DFT results

| Crystal | Space group | Case | Theory | Remark | Result | experiment |
|---|---|---|---|---|---|---|
| nickel aluminum silicide (Ni9Al6Si10) | R3m, #160 | - | r²SCAN | - | formation energy per atom -0.50 eV per atom | - |
| lanthanum rhodium iridium germanide (La2RhIrGe2) | Pmc2_1, #26 | - | r²SCAN | metallic, and in good metals electrons carry most of the heat | bulk-to-shear modulus ratio 3.11; vl 4.00 km/s; shear wave velocity 1.90 km/s; Debye velocity 2.13 km/s; θ_Debye 231 K; κ_min 0.57 W/mK | - |
| sodium copper fluoride (NaCuF2) | R-3m, #166 | - | r²SCAN | - | electron DOS effective mass 1.3 m_0; CB effective density of states at 300 K 3.9e+19 cm⁻³; E_CB2 − E_CB1 4.30 eV; hole effective mass 3.8 m_0; density-of-states mass md* for holes 20 m_0; hole effective density of states (Nv) at 300 K 2.2e+21 cm⁻³ | - |
| AgCuHgGeS4 | I-4 | - | r2SCAN with spin–orbit coupling | - | energy separation of the spin-split valence bands 0.00 meV; spin-splitting coefficient αVB 0.07 eV Å; spin-splitting energy ΔE (CB) 0.00 meV; spin-splitting coefficient α for conduction electrons 0.16 eV Å | - |
| cesium uranium titanium sulfide (Cs2U2TiS6) | C2/m, #12 | - | r2SCAN+rVV10 | - | transport spin polarization 100 % | - |
| tetragonal CdZnTe2(100) [zincblende (110)] covered by cubic PdAs2(100) | - | - | r2SCAN+rVV10 | this method failed a lab check: work of separation | separation work 0.659 J m⁻² | - |
| calcium palladium chloride (CaPdCl6) | P-31c, #163 | - | r2SCAN+rVV10 | - | calcium electric field gradient (Vzz) 1.69 ×10²¹ V/m²; ηQ(Ca) 0.00; magnitude of the Ca quadrupole coupling constant 1.67 MHz; Ca NQR frequency ν_NQR (highest line) 0.358 MHz; chlorine electric field gradient (Vzz) 26.9 ×10²¹ V/m²; ηQ(Cl) 0.18 | - |
| α-Al2O3 | R-3c | Mg on Al's site next to N on O's site | HSE06 | - | pair binding energy (Mg(Al)^× + N(O)^••• -> (Mg(Al)-N(O))^•••, isolated defects minus complex) 2.05 eV; pair binding energy (Mg(Al)′ + N(O)^••• -> (Mg(Al)-N(O))^••, isolated defects minus complex) 1.73 eV; pair binding energy (Mg(Al)′ + N(O)^•• -> (Mg(Al)-N(O))^•, isolated defects minus complex) 1.18 eV; pair binding energy (Mg(Al)′ + N(O)^• -> (Mg(Al)-N(O))^×, isolated defects minus complex) 0.68 eV; pair binding energy (Mg(Al)′ + N(O)^× -> (Mg(Al)-N(O))′, isolated defects minus complex) 0.02 eV | - |
| NaCl-type BrNa | - | - | GW (G0W0@PBEsol) | - | calculated smallest direct gap 6.685 eV | band gap 7.1 eV |
| Ba6Cl2O12PtRu2 | P-3m1, #164 | - | r2SCAN shifted to the HSE06 gap | - | calculated onset–gap separation (E_onset − E_gap) 0.14 eV; photon energy hν at the 10 per micron onset of direct absorption 3.10 eV; α_dir(589 nm) 0.00 per μm; theoretical maximum power conversion efficiency of a 0.5 μm thick solar cell from direct absorption 7.7 % | - |
| CsNaRuF6 | P312 | - | r²SCAN | - | electron DOS effective mass 25 m_0; CB effective density of states at 300 K 3.2e+21 cm⁻³; spacing of the two lowest conduction bands in the spin channel of the CBM 0.00 eV; energy offset to the CBM of the other spin channel 1.84 eV; density-of-states mass md* for holes 21 m_0; hole effective density of states (Nv) at 300 K 2.4e+21 cm⁻³ | - |
| beta-AuSe | C2/m | - | r2SCAN+rVV10 | - | selenium electric field gradient (Vzz) -13.6 ×10²¹ V/m²; ηQ(Se) 0.07 | - |